The element Li has an electron affinity of 60 kJ/mol.

What is the electron affinity of Be? It is zero or negative, since the atom doesn't bind an extra electron.

B has an electron affinity of 27 kJ/mol.

The element C has an electron affinity of 122 kJ/mol.